Simulation summary

compound & symmetry & system & method & average volume per atom [A^3/atom] & experiment \\
\hline
monoclinic Zr$_{2}$Mo$_{2}$Si & C2/m, no. 12 & - & DFT-r2SCAN & 17.8 & - \\
ZrCuGa & P63/mmc & - & DFT-r2SCAN & 16.5 & - \\
cubic Cu$_{12}$Sb$_{4}$S$_{13}$ & I$\bar{4}$3m, no. 217 & - & optB86b-vdW & 18.9 & volume 19.00 Å³/atom (295 K, diffraction) \\
monoclinic RuPSe & P2$_{1}$/c, no. 14 & (001) biaxial strain, ε = +1.5% & BLYP & 18.5 & - \\
NaGaIn2I6 & R-3 & - & DFT-PBEsol & 37.5 & - \\
Ag2CuRu2 & I4/mmm & - & vdW-DF3-opt1 & 14.5 & - \\
cubic Li$_{6}$GeBr$_{8}$ & Fm$\bar{3}$m, no. 225 & - & DFT-r2SCAN & 22.6 & - \\
tetragonal In$_{4}$BiAs$_{2}$Sb & P$\bar{4}$m2, no. 115 & - & DFT-r2SCAN & 32.6 & - \\
monoclinic CaGeO$_{3}$ (calcium metagermanate) & C2/c, no. 15 & - & DFT-r2SCAN & 13.4 & CaGeO3 (Pnma): volume 10.32 Å³/atom (diffraction) \\
monoclinic Rb$_{3}$PaPu$_{2}$Se$_{6}$ & C2/m, no. 12 & - & r²SCAN+rVV10 & 31.9 & - \\
tetragonal Cs (caesium) & I4$_{1}$/amd, no. 141 & - & DFT-r2SCAN & 126.1 & Cs (Im-3m): volume 111.66 Å³/atom (78 K, diffraction) \\
orthorhombic MoPt$_{2}$ & Immm, no. 71 & - & MEAM (force field) & 14.9 & volume 15.06 Å³/atom (diffraction) \\
hexagonal VCo$_{3}$ & P6$_{3}$/mmc, no. 194 & (0001) biaxial strain, ε = +1.5% & DFT-r2SCAN & 10.7 & unstrained VCo3 (P6/mmm): volume 11.21 Å³/atom (diffraction) \\
monoclinic Dy$_{5}$S$_{7}$ & C2/m, no. 12 & - & DFT-r2SCAN & 22.7 & - \\
trigonal V$_{3}$FeAl$_{2}$C$_{2}$ & P3m1, no. 156 & (0001) biaxial strain, ε = -2% & DFT-r2SCAN & 11.3 & - \\
tetragonal Ti$_{5}$In$_{2}$Sn & I4/mmm, no. 139 & - & DFT-PBEsol & 17.9 & - \\
Na6Br5Cl & C2/m & - & r²SCAN+rVV10 & 25.0 & - \\
stishovite (silicon(IV) oxide) & - & - & PET-OMAD-S (machine-learned potential) & 7.9 & volume 7.79 Å³/atom (diffraction) \\
ε-oxovanadium(V) phosphate & Cc, no. 9 & - & DFT-r2SCAN & 11.7 & VO(PO4) (Pnma): volume 11.87 Å³/atom (diffraction) \\
orthorhombic LaMoFe$_{11}$ & Imm2, no. 44 & - & DFT-r2SCAN & 13.9 & - \\
hexagonal Hf$_{4}$C$_{2}$TeSe & P$\bar{6}$m2, no. 187 & - & SevenNet-l3i5 (machine-learned potential) & 17.0 & - \\